Calculated properties

When hexagonal TaRu3 (space group P-6m2, hexagonal) (at 300 K) is calculated with DFT-r2SCAN, the median group velocity of heat-carrying phonons along the direction of lowest thermal conductivity is 2.5 km s⁻¹ and the κ-weighted median phonon lifetime for transport along the least conductive direction is 13 ps.
When the MnIr(110)/CdBr2(0001) [4H polytype] contact is calculated with r²SCAN+rVV10 with HSE06 band edges (remark: this method failed a lab check: a barrier's change between two metals on one substrate), the n-type barrier height is 0.183 eV and the p-type barrier height is 3.70 eV.
When rhombohedral Ga3Al4As7 (space group R3m, rhombohedral) is calculated with DFT-PBEsol, the heat of formation is -0.38 eV/atom.
When tetragonal Co4Ni5 (space group I4/mmm, tetragonal) is calculated with DFT-r2SCAN, the net spin moment is 1.20 Bohr magnetons per atom.
When monoclinic Pd2TeSeO6 (space group Cm, monoclinic) (+2% uniaxial strain along [010], other dimensions held) is calculated with DFT-HSE06, the effective mass of electrons is 0.85 m_e.
We ran DFT-r2SCAN on orthorhombic Mo2NiPt (space group Pmmn, orthorhombic) and found that its ratio of absorption cross-section to particle volume for a small sphere suspended in water at wavelengths of 400 to 700 nm is 7.8 μm²/μm³ and its ratio of absorption cross-section to particle volume for a small sphere suspended in water at wavelengths of 700 to 1350 nm is 3.3 μm²/μm³.
When triclinic Ti2O(PO4)2·2H2O (space group P-1, triclinic) is calculated with r²SCAN+rVV10, the volume is 10.7 Å^3/atom. Experimentally, it has a volume of 10.96 Å³/atom (diffraction).
We ran HSE06 + spin-orbit coupling on electrons in YAuPb (space group F-43m) and found that its max. power factor/τ (Seebeck magnitude ≥ 100 μV/K, T = 600 K) is 30 ×10¹⁰ W/(m K² s) and its max. power factor/τ (Seebeck magnitude ≥ 100 μV/K, T = 900 K) is 64 ×10¹⁰ W/(m K² s).
We ran r²SCAN+rVV10 on a random substitutional alloy of Ge0.633Hg0.367Te (space group R3m, rhombohedral) and found that its volume is 27.4 Å^3/atom.
When a (010)-oriented orthorhombic In2AlSb3 surface (space group Pmmn, orthorhombic) (11.7 Å film) is calculated with HISS (remark: doubtful: it includes the strain energy of another functional's geometry), the surface energy per unit area is 0.38 J/m2.
When tetragonal Zr4WN4 (space group I4/m, tetragonal) is calculated with the Boltzmann equation for a metal (r²SCAN, scaled by Ziman's formula, with PBEsol's spin-orbit correction), the phonon contribution to the resistivity at 77 K from Ziman's formula with the r2SCAN functional and any spin-orbit coupling (SOC) correction is 4.08 micro-ohm cm.
We ran DFT-r2SCAN on dilute-limit H incorporation in Zr2GaC MAX phase and found that its E_sol(H_C) is 1.24 eV, its enthalpy of solution of H substituting for C at the solubility limit is 2.19 eV and its misfit volume of substitutional hydrogen on the carbon sublattice is -1.4 Å³.